Calculated properties

Al2SrBaSi2 (Pmm2) by r2SCAN meta-GGA -> mean atomic volume 26.5 Å3/atom
BePdAs (F-43m) by r2SCAN meta-GGA -> magnetization M 0.00 Bohr magnetons per atom
cubic GaP, biaxially strained by +0.8% in the (001) plane by PET-OMAD-S (machine-learned potential) -> strain energy 0.888 meV per atom, avg. in-plane stress (+ = tension) 0.911 GPa
LuSeCl (P21/m) by DFT (PBE) -> ρ_calc 4.75 g/cc, energy above the lowest-energy combination of other phases 73 meV per atom, cohesive energy E_c 4.69 eV per atom
Al3Be (Pm-3m) by r2SCAN meta-GGA -> ρ_calc 2.62 g/cc, energy above the lowest-energy combination of other phases 158 meV per atom, cohesive energy E_c 3.49 eV per atom, D(E_F) 0.37 per eV per atom
RbPbIO6 (P6322) by r2SCAN+rVV10 -> ρ_calc 5.42 g/cc, energy above the lowest-energy combination of other phases 46 meV per atom, cohesive energy E_c 3.39 eV per atom
AuNa5As2 (R-3m) by r2SCAN meta-GGA -> ρ_calc 4.12 g/cc, energy above the lowest-energy combination of other phases -1 meV per atom, cohesive energy E_c 2.39 eV per atom
B1 MgO, biaxially strained by -0.5% in the (001) plane by PBE+D3(BJ) -> mean atomic volume 9.2 Å3/atom [measured: unstrained MgO (Fm-3m): volume = 9.35 Å³/atom (300 K, diffraction)]
MnBi2O6 (P-31c), neutral oxygen vacancy defect (v_O) by r2SCAN+U -> ΔM_tot per vacancy 0.00 Bohr magnetons
Ti2Zr3Si3 (P6_3/mcm) by r2SCAN meta-GGA -> E_f -0.89 eV per atom
ordered WS1.5Se0.5 (Cm), sheet, 1 layer thick by PET-OMat-S+D3(BJ) (machine-learned potential) -> cleaving energy 0.53 J/m^2
Al2NaKTe4 (I-4) by r2SCAN+rVV10 -> ε_s 9.4
Zr3P2Te (R-3m), wavelength: 633, thickness: 10 by DFT (PBEsol) -> CIE 1976 colour parameter b* 10, CIELAB chroma 11, solar absorptance of a flat surface 44 %, luminous transmittance in daylight (10 nm film) 33 %, width of the energy window where the principal components of Re ε differ in sign 0.00 eV, reflectance contrast between polarisations at 633 nm 9 points
Pt2Te3 (P-3m1) by optB86b-vdW -> ρ_calc 9.04 g/cc, energy above the lowest-energy combination of other phases 200 meV per atom, D(E_F) 0.47 per eV per atom
C center in Al4Ga32N36 by VASP (PBE+U) -> energy level above the valence-band maximum (VBM) 0.9118 eV, h⁺ capture barrier 0.219 eV, decimal logarithm of the coefficient of hole capture -6.60 cm³/s, temperature of the DLTS peak maximum 408 K
Al2BP3 (P3m1), -2.4% biaxial strain in the (0001) plane by DFT (PBEsol) -> length of lattice vector a 3.547 angstrom, unit cell dimension c 9.235 angstrom, ρ_calc 2.602 g/cc, ⟨d_NN⟩ 2.147 angstrom, distance from boron to the closest atom in its first coordination shell 1.966 angstrom, longest B bond length in the first coordination shell 2.135 angstrom